{"formula": "TiNbWAl5", "sg": "P4/mmm, No. 123", "xc": "PBEsol", "cell volume per atom [Å^3/atom]": 16}
{"formula": "B3 ZnO", "case": "+1.5% biaxial strain parallel to (001)", "xc": "r2SCAN+rVV10", "cell volume per atom [Å^3/atom]": 12, "lab value": "unstrained ZnO (P63mc): volume = 11.90 Å³/atom (293 K, diffraction)"}
{"formula": "ScWN3", "sg": "Pna2_1, No. 33", "xc": "r²SCAN", "cell volume per atom [Å^3/atom]": 11}
{"formula": "InAlN2", "sg": "R-3m", "case": "-1% biaxial strain in the (0001) plane", "xc": "PBEsol", "cell volume per atom [Å^3/atom]": 10}
{"formula": "MgPdTe", "sg": "F-43m, No. 216", "xc": "r²SCAN", "cell volume per atom [Å^3/atom]": 21}
{"formula": "ordered Ba0.5Sr0.5I2", "sg": "P2_1/c, No. 14", "xc": "HSEsol", "cell volume per atom [Å^3/atom]": 43}
{"formula": "V3O4F2", "sg": "Pmn2_1, No. 31", "xc": "r2SCAN+U", "cell volume per atom [Å^3/atom]": 11}
{"formula": "LiPdH", "sg": "I4_1md, No. 109", "xc": "PBEsol", "cell volume per atom [Å^3/atom]": 10}
{"formula": "BaNi(O2)2", "sg": "Immm, No. 71", "xc": "r2SCAN+U+rVV10", "cell volume per atom [Å^3/atom]": 16}
{"formula": "K2Te", "sg": "Fm-3m", "case": "at 1.5 GPa", "xc": "LDA", "cell volume per atom [Å^3/atom]": 38, "lab value": "K2Te (Fm-3m) at ambient pressure: volume = 46.50 Å³/atom (diffraction)"}
{"formula": "D022 TaGa3", "xc": "PBEsol", "cell volume per atom [Å^3/atom]": 15, "lab value": "volume = 16.05 Å³/atom (diffraction)"}
{"formula": "Y3Pd2", "sg": "R-3, No. 148", "xc": "r²SCAN", "cell volume per atom [Å^3/atom]": 25}
{"formula": "ZrNi2Si2", "sg": "I4/mmm", "xc": "LDA", "cell volume per atom [Å^3/atom]": 13, "lab value": "volume = 13.61 Å³/atom (diffraction)"}
{"formula": "Li2Zn3Mo4N8", "sg": "R-3m", "xc": "PBEsol", "cell volume per atom [Å^3/atom]": 9}
{"formula": "rock-salt YAs", "sg": "Fm-3m", "xc": "PBE", "cell volume per atom [Å^3/atom]": 25, "lab value": "volume = 24.21 Å³/atom (diffraction)"}
{"formula": "MgRhSi", "sg": "P4/nmm, No. 129", "xc": "r²SCAN", "cell volume per atom [Å^3/atom]": 16}
{"formula": "γ-CuTi-type ZrAg", "case": "pressurized to 6 GPa", "xc": "r²SCAN", "cell volume per atom [Å^3/atom]": 19, "lab value": "ZrAg (P4/nmm) at ambient pressure: volume = 19.85 Å³/atom (diffraction)"}
{"formula": "alpha-NiS", "case": "pressurized to 5 GPa", "xc": "r²SCAN", "cell volume per atom [Å^3/atom]": 13, "lab value": "NiS (P63/mmc) at ambient pressure: volume = 13.71 Å³/atom (300 K, diffraction)"}
{"formula": "Sr2CoRuO6", "sg": "P-1, No. 2", "xc": "r²SCAN", "cell volume per atom [Å^3/atom]": 12}
{"formula": "W", "sg": "Im-3m", "xc": "PBEsol", "cell volume per atom [Å^3/atom]": 16, "lab value": "volume = 15.85 Å³/atom (298 K, diffraction)"}
{"formula": "MgSiNi3", "sg": "Pm-3m, No. 221", "xc": "LDA", "cell volume per atom [Å^3/atom]": 14}
{"formula": "RbSbB2O6", "sg": "Cc, No. 9", "xc": "r²SCAN", "cell volume per atom [Å^3/atom]": 13, "lab value": "volume = 12.67 Å³/atom (293 K, diffraction)"}
{"formula": "ordered Sb2Se0.5S2.5", "sg": "P1, No. 1", "xc": "r2SCAN+rVV10", "cell volume per atom [Å^3/atom]": 27}
{"formula": "ZnZrF6", "sg": "R-3, No. 148", "xc": "PBE", "cell volume per atom [Å^3/atom]": 17}